formula & symmetry & case & functional & result & experiment \\
\hline
InGaTeS$_{5}$ & #1 & - & hybrid DFT (HSE06) & wavenumber of the lowest-lying optical phonon at the Brillouin zone centre (negative if imaginary) 39.71 1/cm & - \\
MgAg$_{2}$Cu & #139 & -2.4% biaxial strain in the (110) plane & hybrid DFT (HSE06) & wavenumber of the lowest-lying optical phonon at the Brillouin zone centre (negative if imaginary) 91.18 1/cm & - \\
In$_{3}$GaAsPSb$_{2}$ & #8 & - & DFT-PBEsol & wavenumber of the lowest-lying optical phonon at the Brillouin zone centre (negative if imaginary) 34.44 1/cm & - \\
AlNbO$_{4}$ & #15 & - & PET-OMat-S (machine-learned potential) & wavenumber of the lowest-lying optical phonon at the Brillouin zone centre (negative if imaginary) 171.1 1/cm; direction-averaged lattice contribution to the thermal conductivity at 300 K 6.331 W m⁻¹ K⁻¹; orientation-averaged phonon thermal conductivity at 300 K for isotopically pure material 6.333 W m⁻¹ K⁻¹ & AlNbO4 (C2/m): thermal conductivity 2 W/(m K) (polycrystal, 90.6% dense, 298 K, laser flash with DSC heat capacity) \\
Sc$_{3}$Zr & #123 & - & DFT (LDA) & wavenumber of the lowest-lying optical phonon at the Brillouin zone centre (negative if imaginary) 104.2 1/cm & - \\
Cd4Ag4Bi3Sb & I4mm & - & PET-OMAD-S (machine-learned potential) & wavenumber of the lowest-lying optical phonon at the Brillouin zone centre (negative if imaginary) 24.01 1/cm & - \\
Sr$_{2}$Au$_{3}$Pb & #166 & - & HISS & wavenumber of the lowest-lying optical phonon at the Brillouin zone centre (negative if imaginary) 36.02 1/cm & - \\
β-V$_{2}$O$_{5}$ & - & +2.4% uniaxial strain along [100], other dimensions held & HSE06+D3(BJ) & wavenumber of the lowest-lying optical phonon at the Brillouin zone centre (negative if imaginary) 87.03 1/cm & - \\
BaSr$_{2}$In$_{4}$O$_{9}$ & #155 & - & DFT (r2SCAN) & wavenumber of the lowest-lying optical phonon at the Brillouin zone centre (negative if imaginary) 46.72 1/cm; relative permittivity ε$_{r}$ (electronic contribution, averaged over directions) 4.120; n$_{avg}$ (long-wavelength limit, mean over directions) 2.030 & - \\
Zr$_{3}$Ru$_{2}$NbN$_{6}$ & #156 & - & MACE-MPA-0 (machine-learned potential) & wavenumber of the lowest-lying optical phonon at the Brillouin zone centre (negative if imaginary) -25.87 1/cm & - \\
NaMoTl2F6 & Fm-3m & -1% biaxial strain in the (111) plane & DFT-PBEsol & wavenumber of the lowest-lying optical phonon at the Brillouin zone centre (negative if imaginary) -39.02 1/cm & - \\
CaZnAg$_{4}$ & #216 & - & MACE-MPA-0 (machine-learned potential) & wavenumber of the lowest-lying optical phonon at the Brillouin zone centre (negative if imaginary) 24.40 1/cm & - \\
Sc$_{3}$AlN & #194 & - & MACE-MPA-0 (machine-learned potential) & wavenumber of the lowest-lying optical phonon at the Brillouin zone centre (negative if imaginary) 90.67 1/cm & - \\
Ta2Fe3Mn & R-3m & - & DFT (r2SCAN) & wavenumber of the lowest-lying optical phonon at the Brillouin zone centre (negative if imaginary) 134.5 1/cm & - \\
MgTiNi$_{2}$ & #225 & - & PET-OMat-S (machine-learned potential) & wavenumber of the lowest-lying optical phonon at the Brillouin zone centre (negative if imaginary) 125.4 1/cm & - \\
Lu$_{2}$HfO$_{5}$ & #15 & on the lattice of Lu2TiO5 & hybrid DFT (HSE06) & wavenumber of the lowest-lying optical phonon at the Brillouin zone centre (negative if imaginary) 66.72 1/cm & - \\
Au2ZnGeS4 & I-42m & - & MACE-MPA-0 (machine-learned potential) & wavenumber of the lowest-lying optical phonon at the Brillouin zone centre (negative if imaginary) -28.22 1/cm & - \\
In$_{3}$AlSbPAs$_{2}$ & #8 & - & DFT (r2SCAN) & wavenumber of the lowest-lying optical phonon at the Brillouin zone centre (negative if imaginary) 38.87 1/cm & - \\
KAuSe$_{2}$ & #127 & -1% biaxial strain in the (100) plane & hybrid DFT (HSE06) & wavenumber of the lowest-lying optical phonon at the Brillouin zone centre (negative if imaginary) 16.41 1/cm & - \\
AgAsSe & Pnma & - & DFT-PBEsol & wavenumber of the lowest-lying optical phonon at the Brillouin zone centre (negative if imaginary) 19.55 1/cm & - \\
Co2NiGe2 & R3m & +1.6% uniaxial strain along [11-20] & DFT (r2SCAN) & wavenumber of the lowest-lying optical phonon at the Brillouin zone centre (negative if imaginary) 127.0 1/cm & - \\
Ti$_{5}$Ru & #65 & - & PET-OMat-S (machine-learned potential) & wavenumber of the lowest-lying optical phonon at the Brillouin zone centre (negative if imaginary) 102.6 1/cm & - \\
CdHg$_{3}$SeTe$_{3}$ & #38 & - & DFT-PBEsol & wavenumber of the lowest-lying optical phonon at the Brillouin zone centre (negative if imaginary) 16.13 1/cm & - \\
Li$_{2}$GeTe$_{3}$ & #44 & - & DFT-PBEsol & wavenumber of the lowest-lying optical phonon at the Brillouin zone centre (negative if imaginary) 13.28 1/cm & - \\